Q: What does DFT-r2SCAN give for MgHfFe4 (F-43m, No. 216)?
A: The enthalpy of formation is -0.04 eV atom⁻¹.

Task: estimate the DFT-r2SCAN result for hexagonal MnFeP (P-62m, No. 189).
Answer: site magnetic moment (max.) 3.14 μB, μ_0M 1.53 T, modulus of the electron spin polarization P(E_F) 18 % and lowest energy among non-FM spin configurations, referenced to FM 88 meV per magnetic atom
Measurements on MnFeP (Pnma) find an ordered moment of 2.6 μB (for Mn).